DFT results

According to DFT (r2SCAN), Ca6Ga2NF [Fm-3m] has a reflectivity at 450 nm of 41 %, a reflectivity at 550 nm of 28 %, a reflectivity at 633 nm of 29 % and a reflectivity at 650 nm of 29 %.
At the HSE06 + spin-orbit coupling level, holes in BaZn2P2 [I4/mmm] shows a maximum PF/τ at 300 K with a Seebeck coefficient of at least 100 μV/K in magnitude of 3.2 ×10¹⁰ W/(m K² s) and a maximum PF/τ at 600 K with a Seebeck coefficient of at least 100 μV/K in magnitude of 33 ×10¹⁰ W/(m K² s).
According to DFT (r2SCAN), PtPdCu6 [P4/mmm, no. 123] (at the lattice parameters of PtNiCu6) has a ρ(300 K) of 2.7 μΩ-cm.
According to r2SCAN+rVV10, TlFeUSe3 [Cmcm] has a formation energy from the elements of -0.94 eV atom⁻¹.
According to DFT (r2SCAN), Nb4CuGa [I422, no. 97] (remark: without LO-TO splitting) has a maximum zone-center phonon frequency (no LO-TO splitting) of 285 cm^-1.
At the DFT (r2SCAN) level, Ni7InSb2 [I4/mmm, no. 139] shows an unscreened Drude ħω_p of 4.20 eV, a minimum Drude plasma frequency over polarization directions of 3.87 eV, a lowest plasmon energy ħω_pl of 16.37 eV, a plasmonic figure of merit −ε′/ε″ at 633 nm of 0.68, a total solar absorptance of an opaque surface of 35 % and a visible light transmission (VLT) through a 10 nm film of 32 %.
According to DFT (r2SCAN), Mg3Ta6O11 [P-3m1, no. 164] (temperature: 300) has a κ_L along c at 300 K (r2SCAN-BTE) of 13.77 W/(m·K).
According to DFT (r2SCAN), VFeCoPt [Pmmm, no. 47] has a density of states at the Fermi level with spin-orbit coupling of 0.53 per eV per atom and a cohesive energy per atom with spin-orbit coupling (SOC) of 5.07 eV atom⁻¹.
According to r2SCAN+rVV10, LiSn2Se3 [Immm, no. 71] has a bulk modulus of 52 GPa.
According to ensemble Monte Carlo (on r2SCAN's valleys corrected by HSE06), AgCuAl2S4 [I-42m] has an electron velocity roll-off from the peak field E_p to 2E_p of 33 %, a peak drift velocity v_p of electrons of 1.84 10⁷ cm/s, an applied field needed to bring electrons to 90% of their highest drift velocity of 57 kV/cm, a Monte Carlo electron mobility along the field of 580 cm²/Vs, a field strength at which the electron drift velocity v_d peaks of 78 kV/cm and an average carrier energy for electrons under a 100 kV/cm applied field of 0.398 eV.
At the r2SCAN+U shifted to the HSE06 gap level, CaLaFeSbO6 [P1, no. 1] shows a n (λ = 589 nm, E at 14° to c) of 2.06, a refractive index at 589 nm in a direction 17° from the b axis of 2.07 and an index of refraction at 589 nm approximately perpendicular to the bc-plane of 2.08.
At the hybrid DFT (HSE06) level, a vacancy of Ga next to interstitial H in zinc-blende GaP [F-43m] (remark: v_Ga can rearrange into a lower defect) shows an association energy (positive means attraction) for Fermi level at the valence band maximum of 1.60 eV, an association energy (positive means attraction) for Fermi level in the middle of the gap of 2.84 eV, an association energy (positive means attraction) for Fermi level at the conduction band minimum of 0.95 eV and an association energy (positive means attraction) for neutral pair from neutral constituents of 3.23 eV.
At the DFT-PBEsol level, Cs2IrF6 [Fm-3m] shows a volume of 20.1 A^3/atom. Measurements on Cs2IrF6 (P-3m1) find a volume of 18.78 Å³/atom (296 K, diffraction).
At the r2SCAN+rVV10 level, C14H15NO2 [P21, no. 4] shows a volume of 8.1 A^3/atom.
At the r2SCAN+U level, Na4Ce2Cl9 [P-3c1, no. 165] shows a shortest Na–Cl distance of 2.78 angstrom and a shortest Ce–Cl distance of 2.80 angstrom.
At the r2SCAN+rVV10 with HSE06 band edges level, a N dopant on a Se site in Ag2CdSiTeSe3 [Cm, no. 8] (2a site (0.85, 0, 0.7), most favorable growth conditions for the defect) shows an E_form at the VBM (q = 0) of 3.29 eV and an E_form at the VBM (q = -1) of 3.38 eV.
At the r2SCAN+rVV10 level, BaCdS2 [Pnma] shows an average phonon frequency of the Ba atoms of 89 cm^-1, an average phonon frequency of the Cd atoms of 90 cm^-1 and an average phonon frequency of the S atoms of 206 cm^-1.
At the r2SCAN+rVV10 level, CePdCl6 [P-1] shows a ⟨V_Bader⟩(Ce) of 18.2 Å³, a ⟨V_Bader⟩(Pd) of 16.9 Å³ and a ⟨V_Bader⟩(Cl) of 28.8 Å³.
According to DFT-PBEsol, an Ag dopant on a Mg site (site 1 of 2) in Mg2CoWO6 [R3, no. 146] (sublattice concentration 1/8) has a net μ_spin per cell of 13 Bohr magnetons and a maximum site-projected spin moment of 2.638 Bohr magnetons.
According to r2SCAN+rVV10, La2Si2O7 (011) [P21/c] deposited on HfZrO4 (001) [P-1] [baddeleyite (001)] has a separation work of 1.20 J m⁻², a shortest nearest-neighbor distance across the interface of 2.19 angstrom and an interface dipole of -2.43 eV.
At the DFT (r2SCAN) level, YMg2Zn [Cmcm, no. 63] shows a width of the energy range where the principal components of Re ε differ in sign of 0.00 eV and an absorptive part ε_2 of the interband dielectric function averaged from 800 to 2500 nm of 51.
At the r2SCAN+rVV10 level, C13H20BNO2 [P-1, no. 2] shows an energy above hull (E_hull) of 149 meV atom⁻¹, a cohesive energy of 4.68 eV atom⁻¹ and a mass density of 1.31 g/cm^3.
At the r2SCAN+rVV10 level, the 119Sn nuclear gamma resonance (NGR) spectrum of RuSn6Bi2 [P-62m, no. 189] shows a mean isomer shift δ with respect to CaSnO3 or SnO2 of 2.57 mm/s.
According to r2SCAN+rVV10, GaAl4Sb5 [Imm2, no. 44] has a volume of 29.0 A^3/atom.